{"formula": "orthorhombic Ti2FeSn3", "sg": "Cmmm", "xc": "PBEsol+DMFT", "remark": "not the ground state", "electronic specific heat coefficient Cel/T [mJ/(mol K²)]": 32.826}
{"formula": "tetragonal NbTa3", "sg": "P42/mmc", "xc": "PBEsol+DMFT", "electronic specific heat coefficient Cel/T [mJ/(mol K²)]": 8.244}
{"formula": "trigonal VTa3CN3", "sg": "P3m1", "xc": "PBEsol+DMFT", "electronic specific heat coefficient Cel/T [mJ/(mol K²)]": 8.160}
{"formula": "cubic MgZrIrCo", "sg": "F-43m", "xc": "PBEsol+DMFT", "electronic specific heat coefficient Cel/T [mJ/(mol K²)]": 2.800}
{"formula": "Mo3Co2Cu3", "sg": "R32", "case": "on the lattice of Mo3Ir2Cu3", "xc": "PBEsol+DMFT", "electronic specific heat coefficient Cel/T [mJ/(mol K²)]": 31.168}
{"formula": "(100) tetragonal PdCuAsO surface", "sg": "P4/nmm", "case": "film 7.8 angstroms in thickness", "xc": "PBEsol+DMFT", "remark": "doubtful: the cells may differ in a second way, such as a distortion that only some of them made, so their differences needn't come from the stated change", "electronic specific heat coefficient Cel/T [mJ/(mol K²)]": 7.976}
{"formula": "MnGaSn", "sg": "I4mm", "case": "on the lattice of MnAlSn", "xc": "PBEsol+DMFT", "electronic specific heat coefficient Cel/T [mJ/(mol K²)]": 6.054}
{"formula": "tetragonal Mo2P", "sg": "I4/mcm", "xc": "PBEsol+DMFT", "electronic specific heat coefficient Cel/T [mJ/(mol K²)]": 5.784}
{"formula": "orthorhombic TaRuSi", "sg": "Cmcm", "xc": "PBEsol+DMFT", "electronic specific heat coefficient Cel/T [mJ/(mol K²)]": 4.200, "measured": "TaRuSi (Ima2): Sommerfeld coefficient 7.86 mJ/(mol K²) (at low temperatures, from the heat capacity, on a polycrystal)"}
{"formula": "VSnPt2Se8", "sg": "C2/m", "case": "sheet, 2 layers", "xc": "PBEsol+DMFT", "electronic specific heat coefficient Cel/T [mJ/(mol K²)]": 54.73}
{"formula": "B19 VPt", "xc": "PBEsol+DMFT", "electronic specific heat coefficient Cel/T [mJ/(mol K²)]": 6.482}
{"formula": "hexagonal NiSn", "sg": "P63/mmc", "case": "with the lattice vectors of AuSn", "xc": "PBEsol+DMFT", "electronic specific heat coefficient Cel/T [mJ/(mol K²)]": 6.392}
{"formula": "Ti2CF2 MXene", "xc": "PBEsol+DMFT", "electronic specific heat coefficient Cel/T [mJ/(mol K²)]": 6.240}
{"formula": "VO2(R) (VO2)", "xc": "PBEsol+DMFT", "electronic specific heat coefficient Cel/T [mJ/(mol K²)]": 21.960}
{"formula": "(10-10) hexagonal CuAuO2 surface", "sg": "P63/mmc", "case": "film 7.7 angstroms in thickness", "xc": "PBEsol+DMFT", "electronic specific heat coefficient Cel/T [mJ/(mol K²)]": 5.032}
{"formula": "rhombohedral NiSeS", "sg": "R-3m", "xc": "PBEsol+DMFT", "electronic specific heat coefficient Cel/T [mJ/(mol K²)]": 3.468}